Simulation summary

Formula  Space group  System  Functional  Remark  Result  experiment
C16H21AlClN  P-1, #2  -  r²SCAN+rVV10  -  energy above hull 152 meV/atom; cohesive energy 4.70 eV/atom; density 1.28 g/cm³  -
TiSe  P-6m2, #187  -  r2SCAN  -  volume 17.1 Å³ per atom  TiSe (P63/mmc): volume = 17.06 Å³/atom (diffraction)
C26H30Cl2F2N4O2Pd  P-1, #2  -  r²SCAN+rVV10 shifted to the HSE06 gap  -  onset of direct absorption at 1 per μm 3.94 eV; calculated onset above band gap 0.04 eV; onset of direct absorption at 10 per μm 4.47 eV; direct absorption at 589 nm 0.00 per μm; efficiency of an ideal solar cell 0.5 μm thick by direct absorption 0.1 %  -
NaClO2F2  Cmcm, #63  -  r2SCAN  -  energy above hull 39 meV/atom; cohesive energy 2.77 eV/atom; density 2.36 g/cm³  -
SrCaSn2O6  Pmn21  holes  r²SCAN + SOC  -  Seebeck coefficient at 600 K (doping 1e+18 per cm³) 784 μV/K; Seebeck coefficient at 600 K (doping 1e+19 per cm³) 586 μV/K; Seebeck coefficient at 600 K (doping 1e+20 per cm³) 388 μV/K; Seebeck coefficient at 600 K (doping 1e+21 per cm³) 196 μV/K  -
PaBa3K4O8  C2/m, #12  -  r2SCAN  -  energy above hull 69 meV/atom; cohesive energy 4.90 eV/atom; density 4.87 g/cm³; formation energy with spin-orbit coupling -2.497 eV/atom  -
AuRh5Mg2B2  P4/mbm, #127  -  r2SCAN  -  formation energy -0.48 eV per atom  -
hexagonal Nb2AlC (0001) on top of trigonal Mg4Ta2O9 (0001)  -  -  r²SCAN+rVV10  this method failed a lab check: work of separation  work of separation 2.55 J/m²  -
rhombohedral Zr3O (10-11) on top of cubic NaCl (100)  -  -  r²SCAN+rVV10  -  shortest distance across 2.50 Å; interface dipole 1.19 eV  -
GaAs  -  missing Ga atom paired with Zn at the Ga position  HSE06  Zn_Ga–v_Ga can rearrange into a lower defect; v_Ga can rearrange into a lower defect  binding energy (positive if they attract) (Fermi level at mid-gap) -0.30 eV; binding energy (positive if they attract) (Fermi level at the conduction band's bottom) -0.84 eV  -
SnAgSbS4  Imma, #74  -  r2SCAN  -  shear modulus 17.3 GPa; Young's modulus 47.5 GPa; Poisson ratio 0.37; density 4.72 g/cm³; hydrostatic bulk modulus 61.3 GPa; universal anisotropy index 0.93  -
GaCu4Sc  F-43m, #216  -  PET-OMAD-S (machine-learned potential)  without LO-TO splitting  highest zone-center phonon 339 cm⁻¹  -
amorphous Ge45Se5Te50  -  -  r²SCAN+rVV10  a learned potential made the glass; its conductivities tend to be high  Cahill-Pohl minimum thermal conductivity at 300 K 0.31 W/(m K); Cahill-Pohl minimum thermal conductivity at high temperature 0.31 W/(m K); longitudinal speed of sound 2.60 km/s; transverse speed of sound 1.43 km/s  -
TiNbRu3Ga  Amm2  -  HSE06  -  lowest optical phonon at the zone centre (negative if imaginary) 136.0 cm⁻¹  -
NbMoSeTe3  P-6m2  -1.5% uniaxial strain along [1-100]  LDA  -  density of states within about 0.4 eV of the Fermi level 0.551 states/eV per atom  -
hexagonal YB2 (10-11) on top of orthorhombic Ag3Sn (100)  -  -  r²SCAN+rVV10  -  work of separation 1.88 J/m²; shortest distance across 2.34 Å; contact potential -1.28 eV  -